With r²SCAN, we obtain for Cd3Zn13Au2Se12Te6 (P1) (far pair) a closest separation of the Au atom pair of 5.586 Å.
Calculations on Zn9Pd2Ca3 (Immm) with r²SCAN, harmonic yield a r2SCAN wavenumber of the lowest Γ-point optical phonon (negative when imaginary) of 52 cm-1, a maximum Γ-point phonon frequency ω_max (r²SCAN, no non-analytic term correction) of 225 cm-1, a lowest wavenumber of the cell-doubling phonons calculated with r2SCAN (negative if imaginary) of 30 cm-1, a largest-magnitude imaginary frequency in the r2SCAN phonon spectrum (shown as negative, 0 if none) of 0 cm-1, a highest lattice vibrational frequency from the r2SCAN meta-GGA of 229 cm-1 and a phonon DOS centroid (r2SCAN) of 135 cm-1.
Calculations on SrSn2As2(0001) (R-3m)/AlN(11-20) (P6_3mc) with r²SCAN+rVV10 yield a d_min (film–substrate) of 2.29 Å and an interface dipole potential of -0.185 eV.
With r²SCAN+rVV10, we obtain for the (0001) surface of Co3InSnS2 (R-3m) (no spin) an electron work function of 4.68 eV.
With r²SCAN, we obtain for Ta3FeB7 (Cmcm) a closest B–B contact distance of 1.70 Å, a shortest Fe–B distance of 2.14 Å and a shortest Ta–B distance of 2.37 Å.
Calculations on BaSiSe3 (C2/m) with EV93 (remark: doubtful) yield a harmonic mean of the directional hole effective masses of 1.209 m₀.
With r²SCAN, we obtain for SnPt5Mn2 (Pbam) a 5p orbital population per Sn atom (occupied states) of 2.9 and a Sn 5p-band center vs. EF (occupied states) of -4.89 eV.
With r²SCAN, we obtain for CsMgAuS2 (Cmme) a non-SOC r2SCAN band gap of 2.42 eV.
Calculations on Pb2GaSbS5 (Cmc21) with r²SCAN yield a shortest Ga–S distance of 2.25 Å, a shortest Sb–S distance of 2.46 Å and a shortest Pb–S distance of 2.84 Å.
With r²SCAN+U+rVV10 shifted to the HSE06 gap, we obtain for VPuNaBr6 (P-31c) a no(589 nm) of 1.93 and a refractive index along the c axis at 589 nm of 1.85.
Calculations on Al2Au3Zr (P6_3/mmc) with r²SCAN yield a σ_abs/V for a small spherical nanoparticle in water at λ = 400–700 nm of 16 μm²/μm³ and a σ_abs/V for a small spherical nanoparticle in water at λ = 700–1350 nm of 5.3 μm²/μm³.
Calculations on Ce3EuO4Cl4 (Pmm2) with r²SCAN+U yield a net spin moment of 0.75 μB/atom.
With r²SCAN+rVV10, we obtain for amorphous In87Zn13 oxide (remark: a learned potential made the glass) a density (d) of 6.787 g/cm3, a Young's modulus E of 111.240 GPa, an average coordination number of the cations of 5.452, an average distance between bonded atoms of 2.144 Å and an energy of formation of -1.753 eV atom⁻¹.
Calculations on A15 trichromium silicide(211) surface (spin-restricted) with PBEsol yield an electron work function of 4.52 eV. As measured, Cr3Si (phase not stated) has a work function of 3.23 eV (1400 K, thermionic emission).
Calculations on quaternary Heusler AlCoFeTa with r²SCAN yield a shear modulus G of 125 GPa and an elastic modulus of 309 GPa.
With r²SCAN+rVV10 with HSE06 band edges, we obtain for a missing cadmium atom (VCd) in ordered CdTe0.75S0.25 (Pmm2) (Wyckoff 1b, (x, y, z) = (0, 0.5, 0.06)) an ε(−1/−2) − Ev of 0.64 eV and an Ec − ε(−1/−2) of 0.71 eV.
With r²SCAN shifted to the HSE06 gap, we obtain for strontium tantalum oxynitride (Cc) a refractive index extrapolated to infinite wavelength of 2.39, a high-frequency dielectric constant of 5.71, a refractive index at a wavelength of 589 nm of 2.55, a zero-frequency electronic birefringence Δn(0) of 0.330, a birefringence value (Δn) at λ = 589 nm of 0.507 and a threshold energy for direct absorption of 1 per micrometer of 2.54 eV.
With rVV10, we obtain for C2H6N4Se2 (P21/c) (+1.5% biaxial strain in the (001) plane, other dimensions held) an electron effective mass m* of 3.05 m₀.
Calculations on C19H25NO8 (P1) with r²SCAN+rVV10 yield an E above hull of 170 meV/atom, a cohesive energy per atom of 4.76 eV atom⁻¹ and a theoretical density of 1.39 g/cm3.
With r²SCAN+D3(BJ)-ATM+SOC, we obtain for InAuF5 (P4/n) (remark: doubtful: differences from other cells or methods may come from unequal k-meshes, smearings or other settings) an electronic density of states near the Fermi level (within about 0.4 eV) of 0.219 states/eV per atom.
Calculations on ZnNaRb2F6 (Fm-3m) with r²SCAN yield a σ_abs/V for a small spherical nanoparticle in water at λ = 400–700 nm of 13 μm²/μm³ and a σ_abs/V for a small spherical nanoparticle in water at λ = 700–1350 nm of 6.9 μm²/μm³.
With r²SCAN, we obtain for PrYbS3 (Cmcm) a formation enthalpy of -2.22 eV atom⁻¹.
With HSE06, we obtain for strontium yttrium tantalate (I4/m) a computed energy band gap of 5.46 eV. When Sr2YTaO6 (P21/c) is measured, the optical gap is 4.7 eV (at room temperature, from the onset of optical absorption).
Calculations on the Pt(110)–1L-WSSe (S side down) interface with r²SCAN+rVV10 yield a Wad (unrelaxed) of 1.488 J/m^2, a vertical distance between the monolayer and the surface of 2.183 Å, a work function Φ of the contact of 5.414 eV and a vacuum-level shift ΔE_vac upon sheet adsorption of -1.247 eV.
With HSE06, we obtain for Ga3In3NAs5 (Pmm2) a formation enthalpy of -0.23 eV atom⁻¹.
Calculations on Zn2Au6Pd (C2/m) with r²SCAN yield a real part of the dielectric function at 633 nm of -11 and an imaginary part of the dielectric function at 633 nm of 14.
Calculations on CrO5P (Cc) with r²SCAN+U yield an electron effective mass for density of states calculations of 18 m₀, an effective conduction band density of states (300 K) of 1.9e+21 cm^-3, an energy of the next same-spin conduction band above the lowest conduction band of 0.00 eV, a hole effective mass of 4.5 m₀, a hole density-of-states effective mass of 4.3 m₀ and a valence band effective density of states Nv at 300 K of 2.2e+20 cm^-3.
With r²SCAN, we obtain for sodium hexafluorobismuthate (R-3) an averaged Na self-IFC of 56 N/m, an averaged Bi self-IFC of 675 N/m and an averaged F self-IFC of 128 N/m.
Calculations on Pnma Ni2Ge(101) on Fm-3m PbSe(111) with r²SCAN+rVV10 (remark: this method failed a lab check: work of separation) yield an interface separation energy of 1.04 J/m^2.
With r²SCAN, we obtain for Pt4Ag (I4/mmm) an interband contribution to ε2 at 0.5 eV of 136, an interband contribution to ε2 at 0.75 eV of 79, an interband contribution to ε2 at 1 eV of 57, an interband contribution to ε2 at 1.25 eV of 40, an interband contribution to ε2 at 1.5 eV of 33 and an interband contribution to ε2 at 2 eV of 21.
Calculations on Pd13Fe3(113) surface (P4/mmm) with r²SCAN yield a surface energy of 1.70 J/m^2.
With r²SCAN, we obtain for VLa2N3 (Immm) a resistivity–mean free path product along the worst axis of 207 ×10⁻¹⁶ Ω m².